Calculated properties

formula & space group & case & theory & WF [eV] & experimental value \\
\hline
Fe$_5$B$_2$P (001) & I4/mcm & half a layer of P termination above 2 Fe & r2SCAN & 4.8 & - \\
NaPb$_4$S$_5$ (001) & I4/m & - & r²SCAN+rVV10 & 4.8 & - \\
BaCu$_2$P$_4$ (133) & Fddd & CuP$_2$ termination above P & r2SCAN & 3.9 & - \\
Mg$_2$Ga$_2$Al$_3$ (001) & C2/m & 13.3 Å thick film & HSE06 & 4.2 & - \\
Ir$_2$NiGe$_4$ (001) & C2/m & 11.1 Å thick film & r2SCAN & 4.8 & - \\
Y$_2$PtTe & - & (11-20)-cut slab, ~10 Å thick, indexed on the ordered crystal's axes, outermost Pt replaced by Pd & HSEsol+SOC & 3.4 & - \\
Ti$_3$Al$_4$C$_6$ (10-11) & R-3m & C termination above Ti and Al & r2SCAN & 4.7 & - \\
Hf$_2$SnN MAX phase (10-12) & - & - & PBEsol & 3.9 & - \\
Sb17S27 & P1 & (-112) surface, ending in S (out of 3 S) over 6 S & r²SCAN+rVV10 & 5.3 & - \\
face-centered cubic platinum (110) & - & half a layer of Pt termination above Pt & r2SCAN & 5.5 & work function 5.4 eV ((110) face) \\
TiW$_3$N$_4$ (100) & Pm-3m & TiWN$_2$ termination above W$_2$N$_2$ & r2SCAN & 3.6 & - \\
Rh2AgZn3 & Cmmm & (010) surface, 19.0 Å film & vdW-DF3-opt1 & 5.0 & - \\